Calculated properties

Ti5Mo [P4/mmm] / AM05 / atomic volume 16 A^3/atom
CuPd₂Pt₃ [No. 164] / GGA-PBEsol / atomic volume 14 A^3/atom
AlAu [No. 129] / r²SCAN / atomic volume 17 A^3/atom
Sc5MoRu6 [Immm] / r²SCAN / atomic volume 16 A^3/atom
MoCr₃Nb₂ [No. 166] / PET-OMat-S (machine-learned potential) / atomic volume 15 A^3/atom
Si(CN₂)₂ (silicon dicarbodiimide) [No. 224] / r²SCAN / atomic volume 21 A^3/atom
TaW2Mo [Imm2] / r²SCAN / atomic volume 16 A^3/atom
BaNiSn2 [Cmcm] / r²SCAN / atomic volume 26 A^3/atom
Zn₂PdCoN [No. 123] / MACE-MPA-0 (machine-learned potential) / atomic volume 12 A^3/atom
Hg₃CdS₂Te₂ [No. 160] / Stillinger-Weber (force field) / atomic volume 29 A^3/atom
SnNbZr [No. 139] / r²SCAN / atomic volume 21 A^3/atom
NaBrCl₂ [No. 166] / PET-MAD-S 1.6 (machine-learned potential) (remark: doubtful: it relaxed to a cell whose proportions differ from the given one's by over 8%) / atomic volume 26 A^3/atom
Nb3W2Mo [P4mm] / r²SCAN / atomic volume 17 A^3/atom
HfGeS [No. 129] / GGA-PBEsol / atomic volume 17 A^3/atom; vs experiment: volume = 17.25 Å³/atom (diffraction)
AgLa₂SbS₅ [No. 36] / r²SCAN / atomic volume 23 A^3/atom
ScBi₂SbTe₆ [No. 6] / LDA / atomic volume 32 A^3/atom